Laboratory data

Researchers measured Ca (α, fcc, Fm-3m, 4 atoms per cell, 291 K) and found that its volume of the unit cell is 175 Å³, or 43.74 Å³ per atom. When PbCrO3 (perovskite, Pm-3m, 5 atoms per cell) is measured, the volume of the unit cell is 64.24 Å³, or 12.85 Å³ per atom. When CaPo (NaCl type, Fm-3m, Z = 4, 298 K) is measured, the volume of the unit cell is 276.4 Å³, or 34.55 Å³ per atom. Researchers measured MnSe (alpha, NaCl type, Fm-3m, Z = 4, 450 K) and found that its volume of the unit cell is 164.1 Å³, or 20.51 Å³ per atom. Researchers measured K2ZnCl4 (Pnma, Z = 4, diffraction) and found that its volume of the unit cell is 783.1 Å³, or 27.97 Å³ per atom. Researchers measured Sr3MgPtO6 (R-3c, hexagonal axes, 66 atoms per cell, 293 K, diffraction) and found that its volume of the unit cell is 894.8 Å³, or 13.56 Å³ per atom. When Mo3Os (Pm-3n, Z = 2, diffraction) is measured, the volume of the unit cell is 122.6 Å³, or 15.33 Å³ per atom. Researchers measured FeTi (ordered bcc, Pm-3m, 2 atoms per cell) and found that its volume of the unit cell is 26.2 Å³, or 13.10 Å³ per atom. When SmH2 (CaF2 type, Fm-3m, Z = 4) is measured, the volume of the unit cell is 156.8 Å³, or 13.06 Å³ per atom. Researchers measured Ir (fcc, Fm-3m, 4 atoms per cell) and found that its volume of the unit cell is 57.51 Å³, or 14.38 Å³ per atom. Researchers measured CoC6O4N8H6 (C2/c, Z = 4, 293 K, diffraction) and found that its volume of the unit cell is 1005 Å³, or 10.05 Å³ per atom. Researchers measured BaTiO3 (cubic perovskite, Pm-3m, 5 atoms per cell, above 120 C) and found that its volume of the unit cell is 64.87 Å³, or 12.97 Å³ per atom. Researchers measured K3CrO4 (β, I-42m, Z = 2, powder, X-ray diffraction) and found that its volume of the unit cell is 283.3 Å³, or 17.70 Å³ per atom. Researchers measured NdInAg2 (Fm-3m, Z = 4) and found that its volume of the unit cell is 349.5 Å³, or 21.84 Å³ per atom. Researchers measured Bi6Cl7 (Pnnm, 104 atoms per cell, diffraction) and found that its volume of the unit cell is 3038 Å³, or 29.21 Å³ per atom. When Si3Ag3Sn2P6 (I-43m, Z = 4, diffraction) is measured, the volume of the unit cell is 1098 Å³, or 19.60 Å³ per atom.